DFT results

crystal  symmetry  case  functional  remark  result  expt.
PdRuSrGe2  I-4m2, no. 119  -  r2SCAN  -  minimum palladium–germanium bond distance d_min 2.47 Å; minimum ruthenium–germanium bond distance d_min 2.47 Å; minimum strontium–germanium bond distance d_min 3.31 Å  -
scheelite-type BaWO4  I41/a  +2.25% shear strain between [001] and [110]  HSE06  -  computed direct gap E_g,dir 6.378 eV; strain energy per atom 0.762 meV per atom; shearing stress 0.619 GPa  -
Rh2RuFe  P4/mmm, no. 123  -  r2SCAN  metallic, and in good metals electrons carry most of the heat  bulk-to-shear modulus ratio 1.77; longitudinal wave speed c_L 6.31 km/s; speed of sound (transverse waves) 3.58 km/s; average acoustic velocity 3.98 km/s; Debye temperature θ_D 500 K; amorphous limit of the lattice thermal conductivity 1.3 W/(m·K)  -
C3Si  Pmma, no. 51  under biaxial strain of +4.5% in the (001) plane  r²SCANh  -  volume 8.5 Å3/atom  -
Hg2MgCl6  P-1, no. 2  -  r²SCAN+rVV10  -  volume 24.9 Å3/atom  -
LaHAt2  P63/mmc  -  r²SCAN+rVV10  -  VB1–VB2 splitting 0.00 eV  -
Cu3ScS3  R-3  -  r2SCAN  -  avg. Bader vol. (Cu) 12.3 Å3; avg. Bader vol. (Sc) 10.2 Å3; avg. Bader vol. (S) 22.2 Å3  -
Mg3ZnSeTe2S  Pm, no. 6  -  r2SCAN  -  volume 27.7 Å3/atom  -
Au5Cr  P4/mmm, no. 123  -  PBEsol  not the ground state  elastic stiffness constant C13 152.0 GPa; elastic stiffness constant C33 174.1 GPa; elastic stiffness constant C44 51.80 GPa; maximum site-projected spin moment 3.256 μ_B; ν (Hill average) 0.409; longitudinal wave velocity of the polycrystalline aggregate 3.399 km/s  -
Y5Rh2In4  Pbam  -  r2SCAN  -  incompressibility 74 GPa  -
NbAg3Te4  P-43m, no. 215  -  r²SCAN+rVV10  -  incompressibility 23 GPa  -
Im-3m Ta(110) on P4/mmm FePt(101)  -  -  r²SCAN+rVV10  -  interfacial work of separation 4.94 J/m^2; minimum distance across the interface d_min 2.55 Å; contact potential difference V_CPD 0.17 eV  -
C6H14N8NiO2  P2_1/c, no. 14  under 8 GPa pressure  rVV10  -  volume 7.0 Å3/atom  C6H14N8NiO2 (P21/c) at ambient pressure: volume = 8.97 Å³/atom (100 K, diffraction)
Tl2CoMnO6  R3  -  r²SCAN+U  -  conduction-band density of states effective mass 0.24 m_0; hole DOS mass 2.69 m_0; closest approach in energy of the next band to the lowest conduction band in the vicinity of the CBM 1.47 eV; m*_e along the lightest axis 0.32 m_0; m*_e along the heaviest axis 0.38 m_0; splitting between the spin-up and spin-down conduction band minima 0.04 eV  -
PdCd2Rb2Cl8  C2/m, no. 12  -  r²SCAN+rVV10 shifted to the HSE06 gap  -  refractive index n for 589 nm light polarised at 35° to the c axis 1.80; refractive index for 589 nm light polarised parallel to the b-axis 1.87; refractive index n at 53° from [100] (λ = 589 nm) 1.96  -
B20 RuGe  P2_13, no. 198  -  PBE0  -  volume 14.1 Å3/atom  -